Simulation summary

crystal	symmetry	functional	result	expt.
double perovskite La2CoTiO6	-	HSE06 hybrid DFT	maximum absolute local magnetic moment on Co (atomic-sphere integration) 2.62 μB	ordered moment = 2.88 μB (for Co, 1.5 K, neutron powder diffraction)
KMoOCl4	P21/c	HSE06 hybrid DFT	maximum absolute local magnetic moment on Mo (atomic-sphere integration) 0.39 μB	-
NaIrIO6	#149	HSE06 hybrid DFT	maximum absolute local magnetic moment on Ir (atomic-sphere integration) 0.47 μB; maximum absolute local magnetic moment on O (atomic-sphere integration) 0.13 μB	-
Bi2MnF8	C2/m	HSE06 hybrid DFT	maximum absolute local magnetic moment on Mn (atomic-sphere integration) 4.37 μB	-